r²SCAN gives NaAlSnS4 (I-4, #82) a formation energy of -0.99 eV per atom. PBEsol predicts that rhombohedral KNbO3 (+1% axial strain along [0001] at fixed cross-section) has an energy relative to the unstrained cell of 0.757 meV/atom and a uniaxial stress, positive in tension of 2.278 GPa. PBEsol gives CaCd2P2 (P-3m1, #164) (remark: without LO-TO splitting) a highest zone-center phonon frequency of 254 cm⁻¹. Boltzmann equation in PET-MAD, on a structure that the potential relaxed and DFT didn't predicts that CaCl2-type PtO2 (temperature: 300) has a mean lattice thermal conductivity at 300 K by the Boltzmann equation in a learned potential of 54.20 W/(m K), a lattice thermal conductivity in its best direction at 300 K by the Boltzmann equation in a learned potential of 76.75 W/(m K), a lattice thermal conductivity in its worst direction at 300 K by the Boltzmann equation in a learned potential of 42.62 W/(m K), a ratio of the best direction's lattice thermal conductivity to the worst's at 300 K by the Boltzmann equation in a learned potential of 1.80, a mean lattice thermal conductivity with one isotope of each element at 300 K by the Boltzmann equation in a learned potential of 55.06 W/(m K) and a mean width of the phonons, as a share of their frequency, at 300 K by the Boltzmann equation in a learned potential of 0.5 %. r²SCAN predicts that ScPtAl (Pnma) has a volume of 17.5 Å³ per atom. PBE predicts that HfTa4N3 (R-3m, #166) has a volume of 13.1 Å³ per atom. rVV10 gives Al2Cu (Immm, #71) a density of states within about 0.2 eV of the Fermi level of 0.346 states/eV per atom and a mean Fermi velocity of 10.85 10⁵ m/s. r2SCAN+rVV10, from the optical spectrum predicts that NbPdSi (Pnma, #62) has a plasma energy of the free electrons of 2.84 eV. WC predicts that anatase TiO2 (I41/amd) has a volume of 11.3 Å³ per atom. When it is measured, the volume is 11.37 Å³/atom (298 K, diffraction). r²SCAN gives Lu3Ni2Ir4B3 (C222, #21) a root-mean-square Fermi velocity of 2.73 10⁵ m/s. r2SCAN+rVV10 gives the H-LaBO3(100) surface (P21/m, #11) a surface energy of 0.94 J/m². PBE+D3 predicts that B2NP (Cm, #8) (uniaxially strained by -0.75% along [010]) has a volume of 9.6 Å³ per atom. HSE06@PBE predicts that CaF2 (Fm-3m) has a calculated smallest direct gap of 9.791 eV. Experimentally, it has a smallest direct gap of 11.7 eV (fluorite, single crystal, Γ15-Γ1 interband transition, above exciton peak, reflection spectra). CHGNet 0.3.0 (machine-learned potential) gives zinc-blende AlAs (F-43m, #216) (+1.5% (110) biaxial strain, out-of-plane dimension fixed) a lowest optical phonon at the zone centre (negative if imaginary) of 213.9 cm⁻¹. r²SCAN gives LiSb(BO3)2 (R-3c, #167) a volume of 10.0 Å³ per atom. DD-r2SCANH with spin-orbit coupling gives BaHg2F6 (P-6, #174) a calculated band gap of 5.48 eV. r²SCAN gives LiBO2 (Pna21, #33) a density of 2.88 g/cm³, an energy above competing phases of -27 meV/atom and a cohesive energy of 5.93 eV/atom. Experiment gives LiBO2 (P21/c) a density of 2.18 g/cm³. r²SCAN predicts that LaRu2P2 (I4/mmm, #139) has a density of 7.53 g/cm³, an energy above competing phases of -90 meV/atom, a cohesive energy of 5.81 eV/atom and a states at Fermi level of 0.54 per eV per atom. r2SCAN+rVV10 predicts that PdPoF4 (I4/mcm, #140) (NM calculation) has a volume of 15.1 Å³ per atom. r2SCAN+rVV10 predicts that LuSe3 (P4/nmm, #129) has a formation energy of -1.27 eV per atom. SevenNet-0 (machine-learned potential) predicts that B2 SrCd has a volume of 34.0 Å³ per atom. As measured, SrCd (Pm-3m) has a volume of 32.07 Å³/atom (diffraction). r²SCAN gives CaPbLaF7 (Imm2, #44) a formation energy of -3.80 eV per atom. PBEsol predicts that Mg2SnSiO6 (R3, #146) has a volume of 9.8 Å³ per atom. PBE predicts that As substituting for Te (6-fold site) in a sheet of Sb2Te3 (under -2% of biaxial strain in its plane, 8.33% As) (remark: doubtful) has a net spin moment of the cell of 0.284 μB and a largest spin moment on one atom of 0.043 μB.